| formula | space group | method | ρ$_{calc}$ [g/cm^3] | average nearest-neighbor distance [Å] | a [Å] | mean Sn-site bond distance (CN = 12) [Å] | experiment |
|---|---|---|---|---|---|---|---|
| antiperovskite Ca$_{3}$SnO | Pm$\bar{3}$m | DFT-HSE06 | 3.764 | 2.614 | 4.827 | 3.413 | a = 4.827 Å (single crystal, 295 K, single-crystal X-ray diffraction) |